r2SCAN+rVV10 predicts that Zr(HPO3)2 [P-3m1] has a n(Zr 4d) per atom summed over filled states of 1.7, a band center ε_4d − E_VBM of occupied Zr states of -3.95 eV, a n(H 1s) per atom summed over filled states of 1.0, a band center ε_1s − E_VBM of occupied H states of -3.74 eV, a n(P 3p) per atom summed over filled states of 1.4 and a band center ε_3p − E_VBM of occupied P states of -5.25 eV. r2SCAN+rVV10 predicts that KInP2S7 [C2, No. 5] has a mean atomic volume of 24.6 A^3/atom. When it is measured, the volume is 24.74 Å³/atom (diffraction). r²SCAN predicts that x-calcium orthosilicate [P21/c, No. 14] (calculated at 300 K) has a lattice thermal conductivity (κ_l) along [100] of 1.4 W m-1 K-1, a lattice thermal conductivity along the b axis of 1.2 W m-1 K-1 and a lattice thermal conductivity κ_l in the c direction of 1.3 W m-1 K-1. r2SCAN with spin–orbit coupling predicts that mobile holes (h⁺) in LaTiAsO2 [Cmcm, No. 63] (remark: The undoped crystal's own electrons and holes change the coefficient by 10 μV/K or more up to 10¹⁹ per cm³ at 300 K, up to 10²⁰ at 600 K and up to 10²⁰ at 900 K, and the second set's often at heavier doping and lower temperature too. Those values, of which some even have their sign reversed, hang on the overlap, and on giving electrons and holes the same relaxation time. r2SCAN can close a real gap. HSE06 gives these bands a gap of 0.04 eV) has a maximum S²σ/τ at room temperature of 4.3 ×10¹⁰ W/(m K² s), a maximum S²σ/τ at 600 K of 8.2 ×10¹⁰ W/(m K² s) and a maximum S²σ/τ at 900 K of 8.3 ×10¹⁰ W/(m K² s). r2SCAN+rVV10 gives Y3SbSe2 [Immm, No. 71] a Fermi-level DOS including spin-orbit effects of 0.42 per eV per atom. r²SCAN gives CaCuF4 [I4/mcm, No. 140] (calculated at 300 K) a wavenumber below which modes carry 50% of the heat in a polycrystal with 100 nm grains of 78 cm⁻¹ and a wavenumber below which modes carry 90% of the heat in a polycrystal with 100 nm grains of 250 cm⁻¹. r2SCAN+rVV10 predicts that Rb2SiAs2 [Ibam, No. 72] has a zz component of the Rb electric-field-gradient tensor in its principal axis system of 4.28 ×10²¹ V/m², an asymmetry parameter of the electric field gradient at Rb of 0.76, a Rb quadrupolar coupling constant C_Q (absolute value) of 13.8 MHz, a highest ν_NQR(Rb) of 7.55 MHz, a zz component of the Si electric-field-gradient tensor in its principal axis system of 0.33 ×10²¹ V/m² and an asymmetry parameter of the electric field gradient at Si of 0.28. r2SCAN with spin–orbit coupling gives Cu3PS4 (copper(I) tetrathiophosphate) [I-42m, No. 121] (remark: The undoped crystal's own electrons and holes change the coefficient by 10 μV/K or more up to 10¹⁸ per cm³ at 900 K, and the second set's often at heavier doping and lower temperature too. Those values hang on the gap, and on giving electrons and holes the same relaxation time. r2SCAN usually makes a gap too narrow. HSE06 gives these bands a gap of 2.11 eV) a Seebeck coefficient at zero doping and T = 600 K of -126 μV K⁻¹ and a Seebeck coefficient at zero doping and T = 900 K of -86 μV K⁻¹.